Calculated properties

Crystal, Space group, Case, experimental value, Method, Remark, Highest zone-center phonon [cm⁻¹]
TaSbO₄, C2/c, -, -, r²SCANh, without LO-TO splitting, 795
chalcopyrite CuBSe₂, I4̄2d, -, -, r2SCAN, without LO-TO splitting, 579
ordered Cd₀.₅Hg₀.₅Te, R3m, -, -, r2SCAN, without LO-TO splitting, 148
Sn₃Ge₈Si, P3m1, -, -, LDA, without LO-TO splitting, 373
Ca3W2N6, I4/mmm, -, -, r2SCAN, without LO-TO splitting, 941
niobium sulfide NbS₂, R3̄m, -, "NbS2 (3-layer polytype, R3m): highest zone-centre phonon 450 cm⁻¹ (Raman spectroscopy)", LDA, without LO-TO splitting, 407
zirconium ruthenium boride ZrRu₃B, Pm3̄m, -, -, rev-vdW-DF2, without LO-TO splitting, 637
indium tin antimonide InSnSb, F4̄3m, -, -, PBEsol+D3(BJ), without LO-TO splitting, 99
iridium germanide IrGe₂, I4/mcm, -, -, HSE06, without LO-TO splitting, 277
InGa₃NAs₃, Pm, +3% (010) biaxial strain, -, PBEsol, without LO-TO splitting, 498
CsMgSbBr₆, P312, at 1.5 GPa, -, PBEsol, without LO-TO splitting, 265
tin oxide Sn₃O₄, P2₁/c, -, "Sn3O4 (monoclinic, P21/c): highest zone-centre phonon 700 cm⁻¹ (film, 295 K, Raman)", r²SCAN+rVV10, without LO-TO splitting, 722
BAl₃P₃As, Pmm2, -, -, r2SCAN, without LO-TO splitting, 630
Bi₃SbTe₆, P2₁/m, -, -, r²SCAN+rVV10, without LO-TO splitting, 164
scandium aluminum nitride Sc₂AlN₃, P3̄m1, -, -, PET-OMAD-S (machine-learned potential), without LO-TO splitting, 699
alpha-CaAlF₅, -, -, -, r2SCAN, without LO-TO splitting, 698